Sr4SeS3 [P4/mmm], hole carriers by r2SCAN with spin–orbit coupling => thermopower at 300 K for a doping level of 1e+18 cm⁻³ 482 μV/K, thermopower at 300 K for a doping level of 1e+19 cm⁻³ 289 μV/K, thermopower at 300 K for a doping level of 1e+20 cm⁻³ 125 μV/K, thermopower at 300 K for a doping level of 1e+21 cm⁻³ 44 μV/K
NiNbVO6 [P1] by DD-RSH-CAM => largest local spin magnetic moment μ_spin 1.825 Bohr magnetons
tetragonal BaO2 (110)/orthorhombic RuSb2 (010) stack by r2SCAN+rVV10 => interfacial work of separation 0.354 J m⁻², shortest interatomic distance across the interface 3.40 angstrom, interface dipole potential step ΔV -1.47 eV
InGaN2 [Pmc2_1], O-on-N substitution (O(N)), 2b (0.5, 0.36, 0.14) by HSE06 (remark: further charges may be stable) => donor level (+/0) above E_v 1.57 eV, donor ionization energy (+/0) 0.01 eV
ZrB12 [Fm-3m] by vdW-DF3-opt2 => C33 440 GPa, C44 254 GPa, C66 254 GPa; vs observed: C44 265 GPa (low-temperature measurement)
Ba2BiNbO6 [R-3], holes by HSE06 with spin–orbit coupling => thermopower at 600 K for a doping level of 1e+18 cm⁻³ 592 μV/K, thermopower at 600 K for a doping level of 1e+19 cm⁻³ 396 μV/K, thermopower at 600 K for a doping level of 1e+20 cm⁻³ 209 μV/K, thermopower at 600 K for a doping level of 1e+21 cm⁻³ 80 μV/K
LiAgCrO4 [I-4], +3.6% uniaxial strain along [001] by LDA => mean atomic volume 14 A^3/atom
Ba7Sr5W4N16 [P2_1] by r²SCAN => m_e* 1.20 m0
Pd2PtAg2 [R-3m] by r²SCAN => interband ε_2 at 0.5 eV 87, interband ε_2 at 0.75 eV 61, interband ε_2 at 1 eV 36, interband ε_2 at 1.25 eV 32, interband ε_2 at 1.5 eV 24, interband ε_2 at 2 eV 15
ScInS3 [Cmc2_1], Mg-on-In substitution (Mg(In)), growth conditions giving the lowest defect formation energy by r2SCAN+rVV10 with HSE06 band edges => E_f(q = +1, E_F = E_VBM) 1.41 eV, E_f(q = 0, E_F = E_VBM) 1.51 eV, E_f(q = -1, E_F = E_VBM) 1.75 eV
paratellurite (TeO2), (100) slab, film thickness 12.1 Å by LDA => surface electron affinity 3.1 eV
Bi10Mo3O24 [C2], hole carriers by r2SCAN with spin–orbit coupling (remark: The holes are so heavy that they may hop rather than move in bands, which the calculation assumes) => thermopower at 600 K for a doping level of 1e+18 cm⁻³ 787 μV/K, thermopower at 600 K for a doping level of 1e+19 cm⁻³ 588 μV/K, thermopower at 600 K for a doping level of 1e+20 cm⁻³ 390 μV/K, thermopower at 600 K for a doping level of 1e+21 cm⁻³ 194 μV/K